Zn₂MnSbO₆ (space group P1, no. 1) (absolute temperature 600 K) was studied in r2SCAN+U, where its median free path of the heat carriers equals 18 nm, its thermal-conductivity-weighted median phonon group velocity equals 3.3 km/s and its τ_median of heat-conducting phonons equals 5.2 ps.
Mn on the Si site in melt-quenched amorphous Si₂N₂O (site-averaged, EF at the VBM, referenced to δ-Mn and elemental Si) was studied in r2SCAN meta-GGA (remark: the same calculation in HSE06 failed its lab check in oxides; a learned potential made the glass), where its ΔEf (charge state +1) equals 2.96 eV, its ΔEf (charge state 0) equals 3.06 eV, its ΔEf (charge state -1) equals 4.42 eV and its ΔEf (charge state -2) equals 7.34 eV.
K₃AcNp₂Se₆ (space group C2/m, no. 12) was studied in r2SCAN+rVV10 shifted to the HSE06 gap, where its calculated blueshift of the absorption onset from the bandgap equals 0.23 eV, its lowest photon energy with direct absorption coefficient α_dir ≥ 10 μm⁻¹ equals 2.15 eV, its direct contribution to the absorption coefficient at 589 nm equals 8.0 per μm and its maximum theoretical PV efficiency for a 0.5-micrometer-thick absorber (direct absorption only) equals 24.1 %.
Within r2SCAN meta-GGA, Hf₄Fe₂In₅ (space group P2/m, no. 10) is found to have an average spin moment per Fe atom including induced moments of 0.90 μ_B.
Within r2SCAN meta-GGA, RhSbSe3 (space group Pnma) is found to have a m*h,a of 0.46 mₑ, a hole effective mass along the b axis of 0.56 mₑ and an effective hole mass along the crystallographic c axis of 1.4 mₑ.
Ca₆Sn₂NF (space group Fm3̄m, no. 225) was studied in HSE06 hybrid DFT, where its calculated energy gap equals 0.64 eV.
Within r2SCAN+rVV10, K₃Sr₂NpS₆ (space group C2/m, no. 12) is found to have an E_hull of 18 meV/atom, an energy of cohesion of 4.39 eV per atom, a calculated density of 3.61 g cm⁻³ and a ΔHf (incl. SOC) of -1.891 eV per atom.
Within r2SCAN meta-GGA, CN (space group Pnnm, no. 58) (under biaxial strain of -0.5% in the (010) plane) (remark: without LO-TO splitting) is found to have a top zone-centre optical mode of 1358 cm-1. Measurements on unstrained CN (Pbca) find a highest zone-centre phonon of 2340 cm⁻¹ (20 K, Raman spectroscopy).
Fe₆PtPdNi₂ (space group P4mm, no. 99) was studied in PBEsol+DMFT, where its largest long-lived d-shell local moment in the paramagnetic state equals 2.656 μ_B and its largest instantaneous d-shell magnetic moment equals 2.840 μ_B.
Within r2SCAN+rVV10, tetragonal ZnSnP₂(110) covered by tetragonal AlInP₂(100) [zincblende (110)] (remark: not checked against measurements) is found to have a valence band discontinuity ΔEv (positive if higher in AlInP₂) of -0.30 eV and a conduction band discontinuity ΔEc (positive if higher in AlInP₂) of 0.21 eV.
Within r2SCAN meta-GGA, AcN (space group P6₃mc, no. 186) is found to have a shear elastic modulus of 18 GPa and a Young's modulus of 50 GPa.
Within MACE-MPA-0 (machine-learned potential), AuSbO₄ (space group I4̄, no. 82) (remark: doubtful: it relaxed to a cell whose proportions differ from the given one's by over 8%; without LO-TO splitting) is found to have a top zone-centre optical mode of 671 cm-1.
Cs₃GaTe₄ (space group Imm2, no. 44) was studied in r2SCAN+rVV10, where its electric field gradient Vzz at Ga equals 7.36 ×10²¹ V/m², its asymmetry parameter of the electric field gradient at Ga equals 0.88, its magnitude of e²qQ/h at the Ga site equals 30.4 MHz and its frequency of the uppermost Ga NQR line equals 17.1 MHz.
AgAu₂Zn₂ (space group P4/mbm, no. 127) was studied in r2SCAN meta-GGA (remark: metallic, and in good metals electrons carry most of the heat), where its Pugh ratio (K/G) equals 4.07, its P-wave velocity VP equals 3.52 km/s, its shear wave velocity equals 1.52 km/s, its Debye sound velocity vD equals 1.71 km/s, its Debye temperature (ΘD) equals 201 K and its minimum lattice contribution to the thermal conductivity equals 0.57 W m-1 K-1.
Na₆Ba₃Zr₂₆N₃₉ (space group P3, no. 143) was studied in r2SCAN meta-GGA, where its magnetization M equals 0.00 μB/atom.
Within HSE06 hybrid DFT, electrons in Pm2O3 (space group P-3m1) is found to have a Seebeck coefficient at 600 K and a carrier concentration of 1e+18 cm⁻³ of -617 uV/K, a Seebeck coefficient at 600 K and a carrier concentration of 1e+19 cm⁻³ of -420 uV/K, a Seebeck coefficient at 600 K and a carrier concentration of 1e+20 cm⁻³ of -231 uV/K and a Seebeck coefficient at 600 K and a carrier concentration of 1e+21 cm⁻³ of -108 uV/K.
Ba₂YInTe₅ (space group Cmc2₁, no. 36) was studied in DFT-LDA, where its ΔEf equals -1.33 eV per atom.
Within HSE06 hybrid DFT, the (110) surface plane of MgYPt₂ (space group P4/mmm, no. 123) (film thickness 4.9 Å) (remark: doubtful: it includes the strain energy of another functional's geometry) is found to have a surface energy σ of 1.08 J m⁻².
Within r2SCAN meta-GGA, Hf₂AlSi₂ (space group Immm, no. 71) is found to have a bulk modulus of 148 GPa.
Within r2SCAN+rVV10, hexagonal TaB₂(101̄2) on a tetragonal Bi₂O₂Se(101) substrate is found to have a shortest nearest-neighbour distance across the interface of 1.84 Å.
UTa3O10 (space group Fddd) was studied in r2SCAN+U shifted to the HSE06 gap, where its refractive index at 589 nm for light polarized along a equals 2.09, its index of refraction for b-polarized light (589 nm) equals 2.08 and its refractive index for 589 nm light polarised parallel to the c-axis equals 2.20.
A substitutionally disordered alloy of Nb₅Se₂Sb₂ (space group I4/m, no. 87) was studied in r2SCAN meta-GGA, where its ΔEf equals -0.57 eV per atom.
Within r2SCAN+U, CuMoF₆ (space group P1̄, no. 2) is found to have a hole mass 20° off the (010) normal of 4.5 mₑ, a mh* (30° from b) of 8.8 mₑ and a m* of holes at 36° from the c-axis of 11 mₑ.
O vacancy in TiO(SO4) (space group Pnma) (site 4a at 0 0 0, in the growth that favours it most) was studied in r2SCAN with HSE06 band edges (remark: further charges may be stable; The perfect crystal gains by a distortion that a defect or a carrier set off in another calculation, so it is probably unstable at 0 K, and these numbers are for the undistorted form), where its formation energy (charge +2, Fermi level at VBM) equals -3.82 eV and its formation energy (charge +1, Fermi level at VBM) equals -1.20 eV.
Within HSE06 hybrid DFT, an O monovacancy in melt-quenched amorphous ZrSiO₄ (site-averaged, EF at the VBM, chemical potential referenced to molecular O₂) (remark: this method failed its lab check; a learned potential made the glass) is found to have a ΔEf (charge state +2) of -2.96 eV, a ΔEf (charge state +1) of 1.39 eV, a ΔEf (charge state 0) of 5.12 eV and a ΔEf (charge state -1) of 10.14 eV.
Within r2SCAN+rVV10, the (001) surface of NaLiHgGe (space group P21/m) is found to have an E_vac − EF of 3.58 eV.
Within r2SCAN+U, Ra2MnUO6 (space group Fm-3m) is found to have a Mn-projected spin moment magnitude from a calculation with spin-orbit coupling of 4.23 μ_B, a U-projected spin moment magnitude from a calculation with spin-orbit coupling of 0.17 μ_B and a total spin moment M_spin with spin–orbit coupling (SOC) of 4.98 μB per formula unit.
Within r2SCAN+rVV10, Cs₃Ag₂SrBr₉ (space group P3̄m1, no. 164) is found to have a width of the photon-energy range with hyperbolic dispersion of 0.00 eV and an average interband contribution to Im(ε) in the 800–2500 nm range of 6.6.
ordered Mg₀.₅Cd₀.₅PuO₄ (space group Cmmm, no. 65) was studied in r2SCAN meta-GGA, where its Pu-projected spin moment magnitude from a calculation with spin-orbit coupling equals 1.78 μ_B.
Hole carriers in Mg₃Ti₂O₇ (space group Cmc2₁, no. 36) was studied in r2SCAN with spin–orbit coupling, where its Seebeck coefficient at 900 K and a carrier concentration of 1e+18 cm⁻³ equals 796 uV/K, its Seebeck coefficient at 900 K and a carrier concentration of 1e+19 cm⁻³ equals 597 uV/K, its Seebeck coefficient at 900 K and a carrier concentration of 1e+20 cm⁻³ equals 400 uV/K and its Seebeck coefficient at 900 K and a carrier concentration of 1e+21 cm⁻³ equals 210 uV/K.
Ba2Ca3Al3Ge4 (space group P-62m) was studied in r2SCAN meta-GGA, where its bare intraband plasma frequency ħω_p equals 2.34 eV, its smallest principal value of unscreened ħω_p equals 1.35 eV, its lowest-energy plasmon equals 0.91 eV, its photon-energy span of the clear window above the plasmon equals 0.00 eV, its solar absorptance at zero transmittance equals 60 % and its visible light transmittance of a 10 nm film equals 33 %.
Within HSE06 hybrid DFT, the vacancy–S complex (V(O)–S(O)) in alpha-quartz SiO₂ (remark: S_O–v_O(-2) has rearranged away from the named sites; the host may rearrange around S_O–v_O(-2)) is found to have an Eb (Fermi energy at the conduction band edge, positive if bound) of 0.71 eV.